First-principles data

Al₂C₃Zr₂ (C2/m) was studied in r2SCAN, where its cell volume per atom equals 13.0 Å³/atom. Within r2SCAN, RbK2LiGe2Si2 (Pnma) is found to have a cell volume per atom of 29.7 Å³/atom. When Li3N (P6/mmm) is measured, the volume is 11.36 Å³/atom (diffraction). Within PBEsol, lithium nitride (Pm3̄m) is found to have a cell volume per atom of 14.3 Å³/atom. F₄Fr₅H (I4/m) was studied in mBEEF, where its cell volume per atom equals 31.3 Å³/atom. Br₄F₂IrK₂ (C2/m) was studied in r2SCAN+rVV10, where its cell volume per atom equals 25.5 Å³/atom. Within r2SCAN, BiNa₂Rb (Pmmn) is found to have a cell volume per atom of 38.6 Å³/atom. Within r2SCAN+U, Mg4Mn5Te3O18 (P-1) is found to have a cell volume per atom of 11.7 Å³/atom. Within PET-OMAD-S (machine-learned potential), PdSnTe2 (R-3m) is found to have a cell volume per atom of 24.9 Å³/atom. Within r2SCAN, CrMnV₆ (Amm2) is found to have a cell volume per atom of 12.9 Å³/atom. Cu₃Ni₄Zn (I4/mmm) was studied in r2SCAN, where its cell volume per atom equals 11.1 Å³/atom. NbCr2C2N (Amm2) was studied in MACE-MPA-0 (machine-learned potential), where its cell volume per atom equals 9.3 Å³/atom. AlF₅KRb (Pmmm) was studied in r2SCAN+D3(BJ), where its cell volume per atom equals 16.7 Å³/atom. Within r2SCAN, Y4Pt2N (P4/mmm) is found to have a cell volume per atom of 20.7 Å³/atom. In the lab, Mn7O12Si (I41/acd) shows a volume of 10.33 Å³/atom (diffraction). Within LDA, Mn₇O₁₂Si (I4₁/acd) is found to have a cell volume per atom of 9.7 Å³/atom. CrV₃ (Immm) was studied in HSE06, where its cell volume per atom equals 12.5 Å³/atom. Within r2SCAN, O₄PaPu (R3̄m) is found to have a cell volume per atom of 13.6 Å³/atom. CdCs₂CuInS₄ (Cc) was studied in r2SCAN, where its cell volume per atom equals 28.1 Å³/atom. Within PET-OMAD-S (machine-learned potential), Al₆Ti (C2/m) is found to have a cell volume per atom of 16.1 Å³/atom. Within PBEsol, AsGe₂PRu₄Sr₂ (Amm2) (biaxially strained by -1% in the (100) plane) is found to have a cell volume per atom of 18.0 Å³/atom. Be₄Cd₃MoP₁₆Sn₈ (I4̄) was studied in r2SCAN, where its cell volume per atom equals 22.4 Å³/atom. Within PBEsol, As₂SeTe₂ (Immm) is found to have a cell volume per atom of 25.5 Å³/atom. When MnSe (Fm-3m) is measured, the volume is 20.66 Å³/atom (diffraction). alpha-manganese(II) selenide (Fm3̄m) was studied in PBEsol (remark: not the ground state), where its cell volume per atom equals 17.9 Å³/atom. CuLaSiTe₄ (P4/nmm) was studied in r2SCAN+rVV10, where its cell volume per atom equals 29.0 Å³/atom. Within r2SCAN, H₆Li₄Rh (R3̄c) is found to have a cell volume per atom of 8.6 Å³/atom. Within OFR2, AlFeGa (I4mm) (at 2 GPa) is found to have a cell volume per atom of 12.2 Å³/atom. LuP₂Rb₃ (Ibam) was studied in r2SCAN+rVV10, where its cell volume per atom equals 35.5 Å³/atom. lanthanum gallium silicate (P3) was studied in HSE06, where its cell volume per atom equals 12.8 Å³/atom. Within vdW-DF-cx, BrCl₅InSr₂Tl (P1) is found to have a cell volume per atom of 33.5 Å³/atom. SeTe₃ (C2/m) was studied in r2SCAN+rVV10, where its cell volume per atom equals 29.6 Å³/atom. Co₆FeGa₃ (P2₁/m) (-3% [100] uniaxial strain) was studied in PBEsol, where its cell volume per atom equals 11.1 Å³/atom. Measurements on B3CsGeO7 (Pna21) find a volume of 13.69 Å³/atom (293 K, diffraction). Within B3LYP, B₃CsGeO₇ (Pna2₁) is found to have a cell volume per atom of 14.8 Å³/atom. GeHf₂N (P6₃/mmc) (biaxially strained by +1.2% in the (0001) plane) was studied in LAK, where its cell volume per atom equals 15.7 Å³/atom.